Ruddlesden-Popper distrontium stannate (No. 139) was studied in GW (G0W0 from r2SCAN), where its theoretical band gap equals 5.16 eV. In the lab, Sr2SnO4 (Cmce) shows an optical gap of 4.6 eV (roughly, at an unstated temperature, by optical absorption).
Within sX-LDA, fcc argon (No. 225) is found to have a theoretical band gap of 9.64 eV. In the lab, Ar (Fm-3m) shows a band gap of 14.15 eV.
Au₄Bi₃Sb (No. 221) was studied in HSE06, where its theoretical band gap equals 0.00 eV.
Within mBJ, AlSiCN (No. 156) is found to have a theoretical band gap of 4.57 eV.
Within r2SCAN+rVV10, Sc₂SbTe₅ (No. 12) is found to have a theoretical band gap of 0.72 eV.
Within HSE06, C₁₂H₁₀Eu₂O₁₆ (No. 2) is found to have a theoretical band gap of 2.75 eV.
TaIr₂Cu (No. 123) (on the lattice of TaCo2Cu) was studied in HSE06, where its theoretical band gap equals 0.00 eV.
Within r2SCANh, ScGa₃Nb₁₂O₃₆ (No. 8) is found to have a theoretical band gap of 3.94 eV.
LiHgRhF₆ (No. 163) was studied in HSE06, where its theoretical band gap equals 3.59 eV.
MgInZr8Cu2 (I4/mmm) was studied in r2SCAN-L, where its theoretical band gap equals 0.00 eV.
Cu₂Ga₃ (No. 164) was studied in r2SCAN+SOC, where its theoretical band gap equals 0.00 eV.
CrFeF6 (R-3) was studied in LAK (remark: not the ground state), where its theoretical band gap equals 1.65 eV.
Within HSE06, Y₂ScCuAg₂O₆ (No. 5) is found to have a theoretical band gap of 3.62 eV.
Within HSE06, Zr₃Cd (No. 223) is found to have a theoretical band gap of 0.00 eV.
Within r2SCAN+U, NaCa₂GdFe₄Ti₈O₂₄ (No. 25) is found to have a theoretical band gap of 1.37 eV.
Within HSE06, K₂Li₄SbAs (No. 25) (+2.25% biaxial strain in the (001) plane, other dimensions held) is found to have a theoretical band gap of 1.27 eV.
Within r2SCAN+U, trilithium vanadate (No. 121) is found to have a theoretical band gap of 4.49 eV. Measurements on Li3VO4 (Pmn21) find an optical gap of 3.87 eV (single crystal, UV-visible transmission edge).
C₂₀H₂₄Cl₂N₈Ru (No. 79) was studied in HSE06, where its theoretical band gap equals 2.82 eV.
C₂₃H₁₄N₂ (No. 4) was studied in HSE06, where its theoretical band gap equals 2.50 eV.
2H-SnS2 (P-3m1) was studied in HSE06, where its theoretical band gap equals 2.32 eV. As measured, it has a band gap of 2.28 eV (single crystal, p-type, halogen-free vapor transport, 5% excess sulfur).
LiYMgMoO6 (P21) was studied in HSE06, where its theoretical band gap equals 4.16 eV.
Within PBEsol, zinc metagermanate (No. 148) (on the lattice of ZnHfO3) is found to have a theoretical band gap of 1.00 eV.
chalcopyrite LiGaTe2 (I-42d) was studied in DD-r2SCANH with spin-orbit coupling, where its theoretical band gap equals 2.56 eV. Experiment gives LiGaTe2 (I-42d) a band gap of 2.31 eV (chalcopyrite).
Within HSE06, Cd₂In₆Sn₂AsP₉ (No. 5) is found to have a theoretical band gap of 1.14 eV.